When TlTaWSe4 in Pbcm, #57 (temperature: 300) is calculated with Boltzmann equation in PET-MAD, on a structure that the potential relaxed and DFT didn't, the orientationally averaged κ_ph at T = 300 K from the BTE with MLIP force constants is 3.54 W/m-K, the BTE-calculated κ_latt in the direction of easiest heat flow at 300 K (ML interatomic potential) is 5.63 W/m-K, the phonon thermal conductivity κ_ph in the direction where it is lowest, from the Boltzmann equation with an ML potential at 300 K is 0.47 W/m-K, the κ_L anisotropy (max/min) at 300 K from the phonon BTE with an ML potential is 11.98, the average isotopically pure lattice thermal conductivity at 300 K (BTE, machine-learning potential) is 3.70 W/m-K and the mean relative phonon linewidth at 300 K (BTE, machine-learning potential) is 1.09 %.
We ran Boltzmann equation in PET-MAD, on a structure that the potential relaxed and DFT didn't on Sc2O3 in Ia-3, #206 (temperature: 300) and found that its orientationally averaged κ_ph at T = 300 K from the BTE with MLIP force constants is 12.67 W/m-K, its BTE-calculated κ_latt in the direction of easiest heat flow at 300 K (ML interatomic potential) is 12.67 W/m-K, its phonon thermal conductivity κ_ph in the direction where it is lowest, from the Boltzmann equation with an ML potential at 300 K is 12.67 W/m-K, its κ_L anisotropy (max/min) at 300 K from the phonon BTE with an ML potential is 1.00, its average isotopically pure lattice thermal conductivity at 300 K (BTE, machine-learning potential) is 12.67 W/m-K and its mean relative phonon linewidth at 300 K (BTE, machine-learning potential) is 1.30 %. In experiments on it, the thermal conductivity is 18 W/(m K) (295 K).
When ZnGa2Se4 in I-4, #82 (temperature: 300) is calculated with Boltzmann equation in PET-MAD, on a structure that the potential relaxed and DFT didn't, the orientationally averaged κ_ph at T = 300 K from the BTE with MLIP force constants is 8.48 W/m-K, the BTE-calculated κ_latt in the direction of easiest heat flow at 300 K (ML interatomic potential) is 9.99 W/m-K, the phonon thermal conductivity κ_ph in the direction where it is lowest, from the Boltzmann equation with an ML potential at 300 K is 7.72 W/m-K, the κ_L anisotropy (max/min) at 300 K from the phonon BTE with an ML potential is 1.29, the average isotopically pure lattice thermal conductivity at 300 K (BTE, machine-learning potential) is 8.75 W/m-K and the mean relative phonon linewidth at 300 K (BTE, machine-learning potential) is 0.74 %.
We ran Boltzmann equation in PET-OMat, on a structure that the potential relaxed and DFT didn't on Li2NiTiO4 in P2/c (temperature: 300) and found that its orientationally averaged κ_ph at T = 300 K from the BTE with MLIP force constants is 4.22 W/m-K, its BTE-calculated κ_latt in the direction of easiest heat flow at 300 K (ML interatomic potential) is 5.00 W/m-K, its phonon thermal conductivity κ_ph in the direction where it is lowest, from the Boltzmann equation with an ML potential at 300 K is 3.42 W/m-K, its κ_L anisotropy (max/min) at 300 K from the phonon BTE with an ML potential is 1.46, its average isotopically pure lattice thermal conductivity at 300 K (BTE, machine-learning potential) is 4.24 W/m-K and its mean relative phonon linewidth at 300 K (BTE, machine-learning potential) is 5.60 %.